Simulation summary

1. cubic Na4AgCu3F12 (sodium silver copper fluoride) (space group Im-3): r²SCAN+U magnetic moment at the Ag site -0.04 Bohr magnetons, magnetic moment at the Cu site 0.61 Bohr magnetons
2. monoclinic Zn2SiO4 (space group Pc): r²SCAN, of the electrons alone, at long wavelengths double refraction 0.016, index of refraction 1.736; vs lab value: Zn2SiO4 (willemite, R-3): refractive index = 1.691 (at 589 nm); Zn2SiO4 (β): size of the birefringence = 0.009 (at 589 nm)
3. Mn3Pd12In (space group P4/mmm): DFT (r2SCAN) 3d orbital population per Mn atom (occupied states) 5.4, Mn 3d-band center vs. E_F (occupied states) -2.89 eV, 4d orbital population per Pd atom (occupied states) 9.4, Pd 4d-band center vs. E_F (occupied states) -2.64 eV, 5s orbital population per In atom (occupied states) 1.1, In 5s-band center vs. E_F (occupied states) -5.98 eV
4. tetragonal AgIn4AlSe8 (silver indium aluminum selenide) (space group P-42m): r²SCAN+rVV10 NN Al–Se separation 2.41 Å, NN In–Se separation 2.56 Å, NN Ag–Se separation 2.63 Å
5. Li2PtF6 (space group P42/mnm): DFT (r2SCAN) Fröhlich coupling constant α for holes 8.48, effective longitudinal optical phonon frequency 64 meV
6. triclinic intermetallic Zr13Zn2 (space group P-1): DFT (r2SCAN) PDOS(E_F) of zirconium 4d orbitals per eV per atom of Zr 0.81, PDOS(E_F) of zinc 3d orbitals per eV per atom of Zn 0.015
7. rhombohedral Li2ZrMoO6 (lithium zirconium molybdenum oxide) (space group R3): r²SCAN+U magnetic moment 0.00 μB per atom
8. triclinic La2Cu2P3 (lanthanum copper phosphide) (space group P-1), substitutional C impurity at the P site (8-fold site), 1 in 12: DFT-LDA DOS within ~0.4 eV of E_F 0.285 states/eV per atom
9. tetragonal LaRhSi (lanthanum rhodium silicide) (space group P4/nmm): BEEF-vdW DOS within ~0.2 eV of E_F 0.900 states/eV per atom
10. monoclinic intermetallic Sr4Au2In5 (space group P2/m): DFT (r2SCAN) shortest Au–Au distance 2.92 Å, NN Au–In separation 3.03 Å, shortest In–In distance 3.03 Å, NN Sr–Au separation 3.19 Å
11. tetragonal SrCa2GeN (space group P4/mmm): DFT (r2SCAN) imaginary dielectric function ε_2 (interband only) at 0.5 eV 12, imaginary dielectric function ε_2 (interband only) at 0.75 eV 15, imaginary dielectric function ε_2 (interband only) at 1 eV 10, imaginary dielectric function ε_2 (interband only) at 1.25 eV 4.5, imaginary dielectric function ε_2 (interband only) at 1.5 eV 2.9, imaginary dielectric function ε_2 (interband only) at 2 eV 1.5
12. CuPd(110) on a SnO2(101) substrate: r²SCAN+rVV10 (remark: this method failed a lab check: a work of adhesion's change between two substrates) separation work 1.81 J/m², work of adhesion W_ad (at most 2γ_metal) 1.81 J/m², Young's contact angle 94 °
13. H-phase Ti2CS: PBE0 characteristic Debye temperature Θ 777 K; vs lab value: Debye temperature = 611 K (211 MAX phase, calorimetric)
14. Ta2Ru3Pd3 (space group Pmmm): DFT (r2SCAN) PDOS(E_F) of tantalum 5d orbitals per eV per atom of Ta 0.30, PDOS(E_F) of ruthenium 4d orbitals per eV per atom of Ru 0.89, PDOS(E_F) of palladium 4d orbitals per eV per atom of Pd 0.36
15. tetragonal Ag3PS4 (space group I-42m), -3% biaxial strain in the (001) plane: evGW@r²SCAN theoretical energy gap 2.40 eV; vs lab value: unstrained Ag3PS4 (Pmn21): band gap = 2.43 eV (powder, diffuse reflectance)
16. Ca(OH)2 on SnSe2: r²SCAN+rVV10 with HSE06 band edges CBO (Ca(OH)2 − SnSe2) 3.99 eV
17. C10H15ClN4O2S (space group P-1): r²SCAN+rVV10 splitting of the top two valence bands 0.00 eV
18. tetragonal intermetallic Hf3Al2 (space group P4_2/mnm): DFT (r2SCAN) volume per atom 19.6 Å³ per atom
19. monoclinic N2O4 (space group P2_1/c): r²SCAN+rVV10 energy above the convex hull 0.0 meV atom⁻¹, crystal binding energy relative to isolated atoms 3.73 eV/atom, crystal density 2.09 g/cm^3; vs lab value: N2O4 (solid, Im-3): density = 1.979 g/cm³ (78 K)
20. rhombohedral intermetallic NiPt (space group R-3m): DFT (PBEsol) DOS within ~0.2 eV of E_F 1.538 states/eV per atom, mean carrier speed at the Fermi energy 3.051 10⁵ m/s, spin polarisation of the electronic states near the Fermi level -59.10 %, maximum atom-resolved spin moment 0.796 Bohr magnetons; vs lab value: Ni0.5Pt0.5 (alloy, Fm-3m): ordered moment = 0.28 μB (for Ni, magnetic diffuse neutron scattering)
21. Sc2C (space group P-3m1): DFT (r2SCAN) G-modulus 34.5 GPa, modulus of elasticity 90.7 GPa, Poisson's ratio (μ) 0.32, crystal density 3.13 g/cm^3, incompressibility K 80.3 GPa, universal anisotropy index A^U 7.5
22. scheelite-type RbIO4: hybrid DFT (HSE06) electronic part of the relative permittivity (ε_el) 2.49, index of refraction 1.58, double refraction 0.018, below-bandgap Fresnel reflectance 0.050, clamped-ion polarisability 9.06 Å³ per formula unit; vs lab value: refractive index = 1.621 (powder, at 589 nm, along c, grain immersion in white light)
23. Y2ZrO3 (space group I4/mmm), on the lattice of Y2ZrN3: hybrid DFT (HSE06) theoretical energy gap 0.00 eV
24. As(0001)–ML antimonene interface: r²SCAN+rVV10 with HSE06 band edges (remark: this method failed a lab check: a barrier's change between two contacts, against spectra) n-type barrier height 0.72 eV, p-type barrier height 0.75 eV